Compound & Space group & Case & measured & Method & Remark & Result \\
\hline
HfMnRh2 & No. 225 & - & - & DFT-r2SCAN & - & unscreened plasma energy of free electrons 3.63 eV; lowest plasmon 13.73 eV; sunlight absorbed by an opaque piece 46 %; daylight through a 10 nm film 30 %; mean interband ε2 from 800 to 2500 nm 37 \\
K2BiNpO6 & Fm-3m & - & - & DFT-HSE06 & - & calculated band gap 2.05 eV \\
wurtz-kesterite Li2ZnSnS4 & - & - & - & DFT-r2SCAN & - & volume 21.4 Å³ per atom \\
HgBeTe2 & No. 122 & F_Te, under the most favorable growth conditions for the defect & - & r2SCAN+rVV10 with HSE06 band edges & - & formation energy with Fermi level at valence band top (charge +1) 1.33 eV; formation energy with Fermi level at valence band top (charge 0) 2.43 eV; formation energy with Fermi level at valence band top (charge -1) 2.68 eV; formation energy with Fermi level at valence band top (charge -2) 4.30 eV; formation energy with Fermi level at valence band top (charge -3) 5.45 eV \\
C6H4Br2O2Se & Pc & - & - & HSE06+D3(BJ) & - & calculated smallest direct gap 4.114 eV \\
TlAgNpCl6 & No. 163 & - & - & DFT-HSE06 & - & calculated least direct gap 2.58 eV \\
Fe5SiAs & No. 123 & -2% equibiaxial strain in (001) & - & PBEsol+SOC & - & density of states within about 0.2 eV of the Fermi level 1.085 states/eV per atom; largest spin moment on one atom 2.109 μB; largest orbital moment on one atom, in size 0.056 μB \\
PtZrSe3Te & No. 6 & uniaxial strain ε = +1.5% along [001] & - & r2SCAN+rVV10 & - & lattice constant a 6.127 Å; lattice constant b 3.781 Å; lattice constant c 6.365 Å; density 7.330 g/cm³; mean distance to the nearest neighbour 2.587 Å; shortest distance from Pt to its first shell of neighbours 2.530 Å \\
CuC10N4H4S4Cl2 & No. 2 & - & - & r2SCAN+rVV10 & - & mean Bader charge (Cu) 1.05 e; mean Bader charge (C) 0.34 e; mean Bader charge (N) -1.27 e; mean Bader charge (H) 0.12 e; mean Bader charge (S) 0.35 e; mean Bader charge (Cl) -0.62 e \\
Sc4RhAl12 & Im-3m & - & - & DFT-r2SCAN & metallic, and in good metals electrons carry most of the heat & bulk over shear modulus 1.46; longitudinal sound speed 7.42 km/s; transverse sound speed 4.44 km/s; mean sound speed 4.92 km/s; Debye temperature 567 K; minimum lattice thermal conductivity 1.4 W/(m K) \\
TbRuGe & No. 62 & - & - & DFT-r2SCAN & - & colour CIELAB (L*) 73; colour CIELAB (a*) 4; colour CIELAB (b*) -1; colour CIELAB (C*) 4 \\
orthorhombic Ag2GeS3 (110)/monoclinic TaON (11-1) & - & - & - & r2SCAN+rVV10 with HSE06 band edges & - & valence offset (film less substrate) 1.09 eV; conduction offset (film less substrate) -0.369 eV \\
WMoSeS3 & No. 187 & - & - & r2SCAN+rVV10 & - & field gradient Vzz (W) -18.3 ×10²¹ V/m²; field gradient's asymmetry (W) 0.00; field gradient Vzz (Se) -9.72 ×10²¹ V/m²; field gradient's asymmetry (Se) 0.00 \\
Na2NpGeTe4 & No. 10 & - & - & r2SCAN+rVV10 & - & energy above hull 65 meV/atom; cohesive energy 3.52 eV/atom; density 5.89 g/cm³; formation energy with spin-orbit coupling -0.854 eV/atom \\
Mo2N (dimolybdenum nitride) & No. 194 & - & - & PET-MAD-S 1.6 (machine-learned potential) & without LO-TO splitting & top optical phonon 525 cm⁻¹ \\
TiW2Si6 & No. 21 & - & - & DFT-r2SCAN & - & density 7.98 g/cm³; energy above competing phases 30 meV/atom; cohesive energy 5.76 eV/atom; states at Fermi level 0.32 per eV per atom \\
(10-11) Ba2SrO3 surface & No. 164 & outermost layer a half layer of O, subsurface Ba, O and Sr, from the bulk band edges & - & DFT-r2SCAN & - & surface ionization energy 3.60 eV \\
Bi2MgO6 (magnesium bismuthate) & No. 162 & - & - & DFT-HSE06 & - & net moment 0.00 μB per atom \\
InGaN2 & Pmc21 & In vacancy, in equilibrium with the phases into which the crystal would decompose & - & r2SCAN with HSE06 band edges & - & formation energy with Fermi level at valence band top (charge +3) 3.96 eV; formation energy with Fermi level at valence band top (charge +2) 4.71 eV; formation energy with Fermi level at valence band top (charge 0) 5.98 eV; formation energy with Fermi level at valence band top (charge -1) 7.15 eV; formation energy with Fermi level at valence band top (charge -2) 8.71 eV; formation energy with Fermi level at valence band top (charge -3) 10.79 eV \\
BaCu4As2 & No. 65 & under an applied pressure of 5 GPa & BaCu4As2 (R-3m) at ambient pressure: volume = 18.09 Å³/atom (diffraction) & DFT-PBEsol & - & volume 16.7 Å³ per atom \\
NbS2 (niobium(IV) sulfide) & No. 166 & under an applied pressure of 1 GPa & - & HSE06+D3(BJ) & - & volume 18.1 Å³ per atom \\
MoCl3 (molybdenum(III) chloride) & No. 163 & at a temperature of 300 K & - & r2SCAN+U+rVV10 & - & frequency below which heat is carried (50%) 48 cm-1; frequency below which heat is carried (90%) 104 cm-1 \\
RuIn3 & No. 136 & - & - & DFT-r2SCAN & - & thermal expansion at 300 K (a) 8.4 ppm/K; thermal expansion at 300 K (b) 8.4 ppm/K; thermal expansion at 300 K (c) 7.6 ppm/K \\
Na2MgSnTe4 & No. 10 & - & - & DFT-HSE06 & - & calculated band gap 0.00 eV \\
Sr10Mg5W4MoO30 & P-1 & - & - & DFT-r2SCAN & - & field gradient Vzz (Mo) 0.93 ×10²¹ V/m²; field gradient's asymmetry (Mo) 0.14; quadrupole coupling size (Mo) 0.492 MHz; highest NQR line (Mo) 0.147 MHz \\
TiNiSi4 & R-3m & - & - & DFT-PBEsol & - & volume 14.4 Å³ per atom \\
K3AuS2 & No. 167 & - & - & r2SCAN+rVV10 & - & mean Bader basin volume (K) 23.0 Å³; mean Bader basin volume (Au) 36.0 Å³; mean Bader basin volume (S) 39.1 Å³ \\
NbWRhAl & No. 99 & - & - & LAK & - & calculated band gap 0.00 eV \\
VMn3Co4 & I4/mmm & - & - & DFT-r2SCAN & - & quadrupole coupling size (Co) 22.0 MHz; highest NQR line (Co) 4.54 MHz \\
YB4 (yttrium tetraboride) & No. 127 & conduction electrons & - & r2SCAN + spin-orbit coupling & The undoped crystal's own electrons and holes change the coefficient by 10 μV/K or more up to 10²¹ per cm³ at 300 K, up to 10²¹ at 600 K and up to 10²¹ at 900 K, and the second set's often at heavier doping and lower temperature too. Those values, of which some even have their sign reversed, hang on the overlap, and on giving electrons and holes the same relaxation time. r2SCAN can close a real gap. HSE06 gives these bands no gap & Seebeck coefficient at 300 K (doping 1e+18 per cm³) 2 μV/K; Seebeck coefficient at 300 K (doping 1e+19 per cm³) 2 μV/K; Seebeck coefficient at 300 K (doping 1e+20 per cm³) 2 μV/K; Seebeck coefficient at 300 K (doping 1e+21 per cm³) -3 μV/K \\
Cd2Zn3S4Se & No. 44 & - & - & DFT-HSE06 & - & calculated band gap 2.29 eV \\
Nb4PdIn & P2/m & - & - & BEEF-vdW & - & volume 18.2 Å³ per atom \\